At the r²SCAN level, LiCuO2 (C2/m, #12) (absolute temperature 300 K) shows a κ_lat (a axis) of 5.6 W/m·K, a lattice thermal conductivity along the b axis of 34 W/m·K and a κL,c of 7.6 W/m·K.
According to r2SCAN+rVV10, CsErZnSe3 (Cmcm, #63) (absolute temperature 300 K) has a κL of 1.6 W/m·K, a lattice contribution to thermal conductivity in the isotopically pure limit of 1.7 W/m·K, a κ_lat (grain size 100 nm) of 1.3 W/m·K, a phonon thermal diffusivity Dph of 1.2 mm²/s, a CV of 1.38 MJ/(m³ K) and a heat-capacity-weighted anharmonic phonon linewidth as a percentage of frequency of 1.8.
According to r²SCAN, ordered In0.25Ga0.75N (P3m1, #156) (absolute temperature 300 K) has a κL of 85 W/m·K, a lattice contribution to thermal conductivity in the isotopically pure limit of 95 W/m·K, a κ_lat (grain size 100 nm) of 30 W/m·K, a phonon thermal diffusivity Dph of 35 mm²/s, a CV of 2.43 MJ/(m³ K) and a heat-capacity-weighted anharmonic phonon linewidth as a percentage of frequency of 0.29. Experimentally, In0.25Ga0.75N (alloy, P63mc) has a thermal conductivity of 2.8 W/(m K) (film, 608 nm, 295 K, time-domain thermoreflectance).
At the r2SCAN+rVV10 level, tetragonal TmAgTe2 (absolute temperature 300 K) shows a κL of 1.3 W/m·K, a lattice contribution to thermal conductivity in the isotopically pure limit of 1.3 W/m·K, a κ_lat (grain size 100 nm) of 0.89 W/m·K, a phonon thermal diffusivity Dph of 0.89 mm²/s, a CV of 1.43 MJ/(m³ K) and a heat-capacity-weighted anharmonic phonon linewidth as a percentage of frequency of 4.7.
According to r²SCAN, BiAlRuO6 (P42nm) (at 300 K) has a κL of 12 W/m·K, a lattice contribution to thermal conductivity in the isotopically pure limit of 12 W/m·K, a κ_lat (grain size 100 nm) of 6.5 W/m·K, a phonon thermal diffusivity Dph of 4.4 mm²/s, a CV of 2.75 MJ/(m³ K) and a heat-capacity-weighted anharmonic phonon linewidth as a percentage of frequency of 1.2.
According to r²SCAN, Ca9O2F14 (P-3, #147) (absolute temperature 300 K) has a κL of 2.8 W/m·K, a lattice contribution to thermal conductivity in the isotopically pure limit of 2.8 W/m·K, a κ_lat (grain size 100 nm) of 2.3 W/m·K, a phonon thermal diffusivity Dph of 1.1 mm²/s, a CV of 2.47 MJ/(m³ K) and a heat-capacity-weighted anharmonic phonon linewidth as a percentage of frequency of 3.7.
According to r²SCAN, SrRh2(SeO3)4 (P2/m, #10) (absolute temperature 300 K) has a κL of 4.9 W/m·K, a lattice contribution to thermal conductivity in the isotopically pure limit of 4.9 W/m·K, a κ_lat (grain size 100 nm) of 3.6 W/m·K, a phonon thermal diffusivity Dph of 2.2 mm²/s, a CV of 2.23 MJ/(m³ K) and a heat-capacity-weighted anharmonic phonon linewidth as a percentage of frequency of 1.9.
According to r²SCAN, MgGaRhO4 (Imma, #74) (absolute temperature 300 K) has a κ_lat (a axis) of 50 W/m·K, a lattice thermal conductivity along the b axis of 62 W/m·K and a κL,c of 44 W/m·K.
At the r2SCAN+rVV10 level, K2AgBi (Cmcm) (at 300 K) shows a κ_lat (a axis) of 0.79 W/m·K, a lattice thermal conductivity along the b axis of 0.69 W/m·K and a κL,c of 0.85 W/m·K.
At the r²SCAN level, Ba3LaIrO6 (R-3c) (at 600 K) shows a κ_lat (a axis) of 1.9 W/m·K, a lattice thermal conductivity along the b axis of 1.9 W/m·K and a κL,c of 2.8 W/m·K.
At the r2SCAN+rVV10 level, RbNbOBr4 (C2, #5) (absolute temperature 300 K) shows a κL of 1.2 W/m·K, a lattice contribution to thermal conductivity in the isotopically pure limit of 1.2 W/m·K, a κ_lat (grain size 100 nm) of 1.0 W/m·K, a phonon thermal diffusivity Dph of 0.85 mm²/s, a CV of 1.37 MJ/(m³ K) and a heat-capacity-weighted anharmonic phonon linewidth as a percentage of frequency of 3.5.
At the r2SCAN+U level, YMn3(BO3)4 (R3, #146) (absolute temperature 300 K) shows a κL of 3.8 W/m·K, a lattice contribution to thermal conductivity in the isotopically pure limit of 3.8 W/m·K, a κ_lat (grain size 100 nm) of 3.1 W/m·K, a phonon thermal diffusivity Dph of 1.4 mm²/s, a CV of 2.65 MJ/(m³ K) and a heat-capacity-weighted anharmonic phonon linewidth as a percentage of frequency of 2.0.
According to r²SCAN, MgCd7O8 (P3m1) (at 300 K) has a κ_lat (a axis) of 5.6 W/m·K, a lattice thermal conductivity along the b axis of 5.6 W/m·K and a κL,c of 7.7 W/m·K.
At the r²SCAN level, AgRuTeO6 (P-31c) (at 600 K) shows a κL of 2.8 W/m·K, a lattice contribution to thermal conductivity in the isotopically pure limit of 2.9 W/m·K, a κ_lat (grain size 100 nm) of 2.5 W/m·K, a phonon thermal diffusivity Dph of 0.96 mm²/s, a CV of 2.95 MJ/(m³ K) and a heat-capacity-weighted anharmonic phonon linewidth as a percentage of frequency of 3.4.
According to r2SCAN+U, MnB2O4 (C2/c, #15) (absolute temperature 600 K) has a κ_lat (a axis) of 3.8 W/m·K, a lattice thermal conductivity along the b axis of 6.1 W/m·K and a κL,c of 8.5 W/m·K.
According to r2SCAN+U, clinopyroxene SrCoGe2O6 (absolute temperature 300 K) has a κL of 4.9 W/m·K, a lattice contribution to thermal conductivity in the isotopically pure limit of 5.0 W/m·K, a κ_lat (grain size 100 nm) of 3.4 W/m·K, a phonon thermal diffusivity Dph of 2.0 mm²/s, a CV of 2.49 MJ/(m³ K) and a heat-capacity-weighted anharmonic phonon linewidth as a percentage of frequency of 1.9.
According to r2SCAN+U, V2Si4O11 (P-1, #2) (absolute temperature 600 K) has a κL of 2.0 W/m·K, a lattice contribution to thermal conductivity in the isotopically pure limit of 2.0 W/m·K, a κ_lat (grain size 100 nm) of 1.8 W/m·K, a phonon thermal diffusivity Dph of 0.66 mm²/s, a CV of 3.08 MJ/(m³ K) and a heat-capacity-weighted anharmonic phonon linewidth as a percentage of frequency of 5.4.
According to r2SCAN+rVV10, PuBr3-type NdBr3 (absolute temperature 300 K) has a κ_lat (a axis) of 3.1 W/m·K, a lattice thermal conductivity along the b axis of 0.67 W/m·K and a κL,c of 2.4 W/m·K.
According to r2SCAN+rVV10, K2PrBr5 (Pnma, #62) (absolute temperature 300 K) has a κL of 0.58 W/m·K, a lattice contribution to thermal conductivity in the isotopically pure limit of 0.58 W/m·K, a κ_lat (grain size 100 nm) of 0.51 W/m·K, a phonon thermal diffusivity Dph of 0.45 mm²/s, a CV of 1.28 MJ/(m³ K) and a heat-capacity-weighted anharmonic phonon linewidth as a percentage of frequency of 4.8.
At the r²SCAN level, scottyite (BaCu2Si2O7) (absolute temperature 300 K) shows a κL of 3.5 W/m·K, a lattice contribution to thermal conductivity in the isotopically pure limit of 3.6 W/m·K, a κ_lat (grain size 100 nm) of 2.6 W/m·K, a phonon thermal diffusivity Dph of 1.6 mm²/s, a CV of 2.23 MJ/(m³ K) and a heat-capacity-weighted anharmonic phonon linewidth as a percentage of frequency of 1.6.
At the r2SCAN+U level, Sr3MnTiO7 (I4mm) (at 300 K) shows a κ_lat (a axis) of 7.1 W/m·K, a lattice thermal conductivity along the b axis of 7.1 W/m·K and a κL,c of 3.7 W/m·K.
At the r²SCAN level, NaMgAs (P4/nmm) (at 300 K) shows a κL of 2.3 W/m·K, a lattice contribution to thermal conductivity in the isotopically pure limit of 2.4 W/m·K, a κ_lat (grain size 100 nm) of 1.9 W/m·K, a phonon thermal diffusivity Dph of 1.4 mm²/s, a CV of 1.70 MJ/(m³ K) and a heat-capacity-weighted anharmonic phonon linewidth as a percentage of frequency of 5.6.
According to r²SCAN, Ca3(SeO4)(TeO3)2 (P21) (at 300 K) has a κL of 0.88 W/m·K, a lattice contribution to thermal conductivity in the isotopically pure limit of 0.88 W/m·K, a κ_lat (grain size 100 nm) of 0.83 W/m·K, a phonon thermal diffusivity Dph of 0.43 mm²/s, a CV of 2.06 MJ/(m³ K) and a heat-capacity-weighted anharmonic phonon linewidth as a percentage of frequency of 6.3.
According to r²SCAN, W5Ge3 (I4/mcm) (at 300 K) (remark: metallic, and in good metals electrons carry most of the heat; the lattice part leaves out scattering by electrons, so may be too high) has a κ_lat (a axis) of 4.1 W/m·K, a lattice thermal conductivity along the b axis of 4.1 W/m·K and a κL,c of 5.2 W/m·K.
At the r²SCAN level, LaYV2O8 (I-4m2, #119) (absolute temperature 300 K) shows a κL of 5.5 W/m·K, a lattice contribution to thermal conductivity in the isotopically pure limit of 5.5 W/m·K, a κ_lat (grain size 100 nm) of 4.1 W/m·K, a phonon thermal diffusivity Dph of 2.5 mm²/s, a CV of 2.18 MJ/(m³ K) and a heat-capacity-weighted anharmonic phonon linewidth as a percentage of frequency of 2.8.
At the r²SCAN level, CaNbO3 (Pnma, #62) (absolute temperature 600 K) shows a κ_lat (a axis) of 3.0 W/m·K, a lattice thermal conductivity along the b axis of 3.1 W/m·K and a κL,c of 3.1 W/m·K.
At the r2SCAN+rVV10 level, Mg2HgSe3 (Cc, #9) (absolute temperature 300 K) shows a κ_lat (a axis) of 1.2 W/m·K, a lattice thermal conductivity along the b axis of 0.96 W/m·K and a κL,c of 1.3 W/m·K.
At the r2SCAN+U level, Na3FeO3 (P21/c, #14) (absolute temperature 300 K) shows a κ_lat (a axis) of 3.3 W/m·K, a lattice thermal conductivity along the b axis of 2.3 W/m·K and a κL,c of 3.6 W/m·K.
According to r2SCAN+U, olivine-type CaMnSiO4 (absolute temperature 300 K) has a κ_lat (a axis) of 3.6 W/m·K, a lattice thermal conductivity along the b axis of 5.3 W/m·K and a κL,c of 5.3 W/m·K.
At the r²SCAN level, CsTe2O6 (R-3m, #166) (absolute temperature 600 K) shows a κ_lat (a axis) of 1.5 W/m·K, a lattice thermal conductivity along the b axis of 1.5 W/m·K and a κL,c of 1.5 W/m·K.
At the r2SCAN+rVV10 level, NbOBr2 (C2, #5) (absolute temperature 300 K) shows a κ_lat (a axis) of 1.5 W/m·K, a lattice thermal conductivity along the b axis of 13 W/m·K and a κL,c of 10 W/m·K.
At the r²SCAN level, NaNdS2 (R-3m, #166) (absolute temperature 600 K) shows a κL of 1.6 W/m·K, a lattice contribution to thermal conductivity in the isotopically pure limit of 1.6 W/m·K, a κ_lat (grain size 100 nm) of 1.3 W/m·K, a phonon thermal diffusivity Dph of 0.95 mm²/s, a CV of 1.67 MJ/(m³ K) and a heat-capacity-weighted anharmonic phonon linewidth as a percentage of frequency of 6.8.